DFT results

We ran r²SCAN on Cu2Pd3V [P4/mmm, No. 123] and found that its elastic tensor component C11 is 247 GPa, its elastic tensor component C12 is 104 GPa, its elastic tensor component C13 is 157 GPa, its elastic tensor component C33 is 200 GPa, its elastic tensor component C44 is 104 GPa and its elastic tensor component C66 is 50.8 GPa.

We ran HSE06 on the AgInS2(100) surface [Pmn2_1, No. 31] (slab thickness = 6.2 Å) (remark: doubtful: it includes the strain energy of another functional's geometry) and found that its surface energy is 0.31 J m⁻².

We ran r²SCAN on Pd3InO6 [Cmmm] and found that its maximum spin moment within an atomic sphere is 0.22 μ_B, its splitting between spin-up and spin-down bands averaged over the top 1 eV of filled states is 0.072 eV, its mean spin splitting ⟨ΔE_s⟩ of the empty bands (lowest 1 eV) is 0.097 eV and its maximum current spin polarization is 36 %.

We ran HSE06 on CoPaTe2 [P1, No. 1] and found that its computed E_g is 0.97 eV.

We ran r²SCAN on the AuPdZn2(001) surface [P4/mmm, No. 123] (terminated by a half-occupied layer of Au, with Zn beneath) and found that its direction-averaged surface stress (tensile positive) is 2.6 N/m.

We ran r2SCAN shifted to the HSE06 gap on Mg3N2 [R-3c, No. 167] and found that its refractive index at 589 nm (E ⊥ c) is 2.32 and its refractive index along the c axis at 589 nm is 2.56. When Mg3N2 (Ia-3) is measured, the refractive index is 2.3 (film, at 886 nm, spectroscopic ellipsometry).

We ran r2SCAN+rVV10 on Cl12ReTl6 [R-3, No. 148] and found that its DOS(E_F) is 0.44 per eV per atom.

We ran r²SCAN on AgCs3K2Sb2 [R-3m, No. 166] ((0001) biaxial strain, ε = -4.5%) and found that its E_strained − E_unstrained is 23.45 meV/atom and its average in-plane stress (σ_xx + σ_yy)/2 (tensile > 0) is -2.178 GPa.

We ran AMSET without the carriers' screening of phonons (r2SCAN's bands fitted to HSE06's, with spin-orbit coupling) on Al2SiTe [I-42d, No. 122] and found that its ratio of POP to total scattering rate for holes in the pristine crystal at T = 600 K is 88 %, its thermoelectric power factor (PF) anisotropy ratio, best/worst axis, with hole doping optimized for the best axis (AMSET, T = 600 K) is 1.1, its (S²σ)_max for hole doping along the highest-PF axis (AMSET, T = 600 K) is 33.6 μW/(cm K²), its AMSET-predicted p-type electrical conductivity at a carrier density of 10¹⁹ cm⁻³ and T = 600 K is 69 S/cm and its AMSET-calculated mobility at 600 K for a hole concentration of 10¹⁹ cm⁻³ is 43 cm²/(V s).

We ran r²SCAN on RhSn [P6_3/mmc, No. 194] and found that its zz component of the Rh electric-field-gradient tensor in its principal axis system is -10.7 ×10²¹ V/m², its asymmetry parameter η of the Rh EFG tensor is 0.00, its zz component of the Sn electric-field-gradient tensor in its principal axis system is 6.01 ×10²¹ V/m² and its asymmetry parameter η of the Sn EFG tensor is 0.00.

We ran r2SCAN shifted to the HSE06 gap on CuMg30O32Zn [P4/mmm, No. 123] and found that its direct-transition absorption onset at α = 1 × 10⁴ cm⁻¹ is 4.99 eV, its computed absorption onset relative to the band gap is 1.61 eV, its direct-transition absorption onset at α = 10 × 10⁴ cm⁻¹ is 8.32 eV, its direct optical absorption coefficient α at λ = 589 nm is 0.00 per μm and its ideal solar conversion efficiency of a 0.5 micron thick PV cell without phonon-assisted absorption is 0.1 %.

When BaGa2O8Si2 [C2/c, No. 15] is calculated with r2SCAN0, the ε(0) is 7.5. Experiment gives BaGa2O8Si2 (phase not stated) a static permittivity of 7.6 (ceramic, microwave frequency).

We ran HSE06 on AuInTe2 [P42/mbc] and found that its computed lowest direct bandgap is 0.26 eV.

We ran r²SCAN on AlGePd4 [Pmc2_1, No. 26] and found that its magnitude of the Ge quadrupole coupling constant is 28.0 MHz and its highest nuclear quadrupole resonance frequency of germanium is 4.67 MHz.

When MnTe2 [R-3m, No. 166] is calculated with r2SCAN+rVV10, the magnitude of the spin contribution to the manganese magnetic moment in the presence of SOC is 3.74 μ_B and the magnitude of the spin contribution to the tellurium magnetic moment in the presence of SOC is 0.18 μ_B.

We ran r²SCAN on BaMgCu2Si2 [P-3m1] and found that its ρλ figure of merit along the worst transport axis is 19.9 ×10⁻¹⁶ Ω m².